Task: estimate the PET-MAD, harmonic (on a structure that the potential relaxed and DFT didn't) result for Ti₂Pt₂BeSi (space group P2₁/m, monoclinic) (element: Be).
Answer: first phononic band gap edge ratio from a machine-learned interatomic potential (upper/lower, 1 when there is no gap) 1.39, zero-point energy from a machine-learned potential 44.6 meV/atom, S_vib (298 K, MLIP) 167.4 J/(mol K), constant-volume heat capacity C_V at 298 K (MLIP, harmonic approximation) 130.8 J/(mol K), centroid of the Be partial VDOS from a machine-learned force field (MLFF) 478 cm⁻¹ and single-axis rms vibrational amplitude of beryllium at 298 K with a machine learning interatomic potential 0.086 angstrom

Measurements on CuAl2 (I4/mcm) find a heat capacity of 73.56 J/(mol K) (290 to 373 K, mean over 17-100 C).
Task: estimate the r2SCAN, harmonic, at constant volume result for fluorite-type copper dialuminide (CuAl2) (space group Fm-3m, cubic) (element: Al).
Answer: harmonic vibrational heat capacity at 298 K calculated with r2SCAN 66.9 J/(mol K)

Q: What does a learned potential, harmonic, on a structure that the potential relaxed and DFT didn't give for Ag₂TaVO₆ (space group Pc, monoclinic)?
A: The first phononic band gap edge ratio from a machine-learned interatomic potential (upper/lower, 1 when there is no gap) is 1.05, the zero-point energy from a machine-learned potential is 59.7 meV/atom and the S_vib (298 K, MLIP) is 248 J/(mol K).

Q: What does PET-OMAD-S (machine-learned potential) give for Ta3Sb (space group Pm-3n)?
A: The lowest zone-center optical phonon frequency (negative if imaginary) is 90.32 cm⁻¹, the isotropically averaged linear thermal expansion coefficient (TEC) at room temperature is 7.798 ppm/°C, the thermodynamic Grüneisen parameter γ_th at room temperature is 1.983, the Cp (300 K) is 97.28 J/(mol K) and the S(298.15 K) is 148.60 J/(mol K).

Q: What does PBEsol, harmonic give for Li₇Pd (space group P-6m2, hexagonal)?
A: The ratio of upper to lower edge frequency of the lowest phonon band gap (PBEsol, 1 if no gap) is 1, the ZPE (PBEsol) is 43.9 meV/atom, the vibrational contribution to the entropy at T = 298 K from DFT-PBEsol is 218.4 J/(mol K) and the vibrational heat capacity at 298 K from PBEsol harmonic phonon calculations is 176.0 J/(mol K).

Task: estimate the PET-OMAD-S (machine-learned potential) result for Sc3RhAu2 (space group P-3m1).
Answer: isotropically averaged linear thermal expansion coefficient (TEC) at room temperature 11.84 ppm/°C, thermodynamic Grüneisen parameter γ_th at room temperature 1.895, Cp (300 K) 146.04 J/(mol K) and S(298.15 K) 244.20 J/(mol K)

Q: What does r2SCAN+rVV10, harmonic give for ordered Ba₀.₅Sr₀.₅Br₂ (space group Pmc2₁, orthorhombic) (element: Sr)?
A: The high-to-low edge ratio of the lowest-lying vibrational band gap at the r2SCAN level (1 if no gap opens) is 1, the vibrational zero-point energy at the r²SCAN level is 17.3 meV/atom, the r2SCAN vibrational entropy at 298 K is 141.9 J/(mol K), the average vibrational frequency of Sr (r2SCAN) is 94 cm⁻¹, the strontium mean force constant ⟨F⟩ calculated with r2SCAN is 54 N/m and the single-axis r.m.s. atomic displacement √⟨u²⟩ of Sr at T = 0 K (r2SCAN meta-GGA) is 0.0515 angstrom.

Task: estimate the r2SCAN+rVV10, harmonic result for RuRhSb₂ (space group Pmc2₁, orthorhombic) (element: Sb).
Answer: high-to-low edge ratio of the lowest-lying vibrational band gap at the r2SCAN level (1 if no gap opens) 1, vibrational zero-point energy at the r²SCAN level 29.7 meV/atom, r2SCAN vibrational entropy at 298 K 134.8 J/(mol K), average vibrational frequency of Sb (r2SCAN) 156 cm⁻¹, antimony mean force constant ⟨F⟩ calculated with r2SCAN 193 N/m and single-axis r.m.s. atomic displacement √⟨u²⟩ of Sb at T = 0 K (r2SCAN meta-GGA) 0.032 angstrom

Q: What does PET-OMAD-S (machine-learned potential) give for Sc₂GaN₃ (space group I4/mmm, tetragonal)?
A: The lowest zone-center optical phonon frequency (negative if imaginary) is 84.23 cm⁻¹, the isotropically averaged linear thermal expansion coefficient (TEC) at room temperature is 11.43 ppm/°C, the linear thermal expansion coefficient perpendicular to the c axis at room temperature is 14.09 ppm/°C, the CTE ∥ c at room temperature is 6.115 ppm/°C, the thermodynamic Grüneisen parameter γ_th at room temperature is 2.323 and the Cp (300 K) is 118.56 J/(mol K).

Task: estimate the a learned potential, quasi-harmonic to first order, at constant pressure, on a structure that the potential relaxed and DFT didn't result for La₃Cu₃Sb₄ (space group I-43d, cubic).
Answer: heat capacity at constant pressure at 300 K by a learned potential 246 J/(mol K)

Measurements on SnTe (Fm-3m) at ambient pressure find a linear thermal expansion coefficient of 18.6 10⁻⁶/K (313 to 673 K, high-temperature X-ray diffraction), a heat capacity of 12.422 cal/(mol K) (298 K) and a standard entropy of 98.7 J/(mol K) (298 K).
Task: estimate the DFT (PBEsol) result for rock-salt SnTe (space group Fm-3m) (at 1.5 GPa).
Answer: isotropically averaged linear thermal expansion coefficient (TEC) at room temperature 14.71 ppm/°C, thermodynamic Grüneisen parameter γ_th at room temperature 1.792, Cp (300 K) 50.28 J/(mol K) and S(298.15 K) 97.16 J/(mol K)

Task: estimate the PET-OMAD-S (machine-learned potential) result for InGa2As3 (space group I-4m2).
Answer: lowest zone-center optical phonon frequency (negative if imaginary) 52.18 cm⁻¹, isotropically averaged linear thermal expansion coefficient (TEC) at room temperature 6.167 ppm/°C, thermodynamic Grüneisen parameter γ_th at room temperature 0.694, Cp (300 K) 141.78 J/(mol K) and S(298.15 K) 216.06 J/(mol K)